Simulation summary

According to r²SCAN, ordered Li₂AuIn₀.₅Al₀.₅ (space group P4̄m2) has a dNN(Au–Al) of 2.65 Å, a dNN(Li–Au) of 2.65 Å, a dNN(Li–Li) of 2.69 Å and a dNN(Li–In) of 2.80 Å.
At the r²SCAN level, La₂ScIn₂ (space group P4/mbm) shows a theoretical bandgap of 0.00 eV.
At the r²SCAN with HSE06 band edges level, a Zrᵢ center in cubic perovskite BaZrO₃ (remark: further charges may be stable) shows a charge-state transition level (0/-) referenced to the VBM of 4.29 eV, a charge-state transition level (0/-) under the CBM of 0.40 eV and a charge-state transition level (-/2-) referenced to the VBM of 4.62 eV.
According to r²SCAN, Zr₂Pd₂AlBi (space group I4̄2d) has a highest polar LO phonon frequency of 277 cm^-1.
At the r²SCAN level, ordered Mg₀.₈Zn₀.₂Pt (space group P4/mmm) (remark: metallic, and in good metals electrons carry most of the heat) shows a Pugh's ductility index (B/G) of 2.13, a longitudinal speed of sound of 4.39 km/s, a shear sound velocity of 2.36 km/s, an average elastic wave velocity vm of 2.63 km/s, a Debye temperature θD of 316 K and a minimum lattice thermal conductivity κ_min of 0.83 W m-1 K-1.
At the GGA-PBEsol level, HfMgTi₂Sb₂ (space group I4mm) shows a V/N of 20.5 A^3/atom.
At the GGA-PBEsol level, pseudowollastonite-type SrSiO₃ (under biaxial strain of -0.8% in the (100) plane) shows a lowest Γ-point phonon frequency excluding acoustic modes (imaginary reported as negative) of 86.96 cm^-1.
At the r²SCAN+U level, Ba₂AgCo₃F₁₂ (space group C2/m) shows a volume magnetization μ0M of 0.092 T.
According to r²SCAN, Na₄InSbO₆ (space group C2) has a Pugh's ductility index (B/G) of 1.56, a longitudinal speed of sound of 5.84 km/s, a shear sound velocity of 3.43 km/s, an average elastic wave velocity vm of 3.81 km/s, a Debye temperature θD of 494 K and a minimum lattice thermal conductivity κ_min of 1.3 W m-1 K-1.
At the r²SCAN+rVV10 level, Au₂(Se₆)(AsF₆)₂ (space group P1̄) shows an elastic stiffness C11 of 34.3 GPa, an elastic stiffness C12 of 17.6 GPa, an elastic stiffness C13 of 23.3 GPa, an elastic stiffness C22 of 80.7 GPa, an elastic stiffness C23 of 22.5 GPa and an elastic stiffness C33 of 41.8 GPa.
According to r²SCAN+rVV10, NaC₆O₂Br₄ (space group P2₁/c) has an in-plane electron effective mass of 3.4 m_e, a conduction-band density-of-states effective mass of 8.4 m_e, a NC (300 K) of 6.2e+20 cm⁻³, an energy of the next same-spin conduction band above the lowest conduction band of 0.00 eV, a mh of 4.6 m_e and an in-plane hole mass of 3.1 m_e.
At the r²SCAN shifted to the HSE06 gap level, Cs₂GeF₄ (space group P2₁/m) shows an E_onset (direct absorption, α = 1/μm) of 5.90 eV, a theoretical onset energy in excess of the band gap Eg of 0.06 eV, an E_onset (direct absorption, α = 10/μm) of 5.91 eV, a direct-transition absorption coefficient α(589 nm) of 0.00 per μm and an ideal PCE at 0.5 μm absorber thickness (direct transitions only) of 0.0 %.
According to r²SCAN+rVV10, In₂S₃ (space group I4₁/amd) (spin polarisation off) has a theoretical bandgap of 1.43 eV. Experimentally, In2S3 (I41/amd) has a band gap of 2.12 eV (powder, optical characterisation).
According to r²SCAN, Am₃SbO₃ (space group C2/m) has a worst-axis resistivity scaling figure of merit ρ0 × λ of 94.6 ×10⁻¹⁶ Ω m² and a current spin polarisation P of -55 %.
At the r²SCAN+U+rVV10 level, HgVCl₃ (space group P1̄) shows a local magnetic moment on V of 1.97 μ_B.
At the r²SCAN+rVV10 level, La3AlVSe7 (space group P63) shows a principal EFG component Vzz at the La site of -9.29 ×10²¹ V/m², an asymmetry parameter η of the La EFG tensor of 0.65, an abs(CQ) for La of 46.3 MHz, a highest ν_NQR(La) of 9.47 MHz, a principal EFG component Vzz at the Al site of 0.058 ×10²¹ V/m² and an asymmetry parameter η of the Al EFG tensor of 0.00.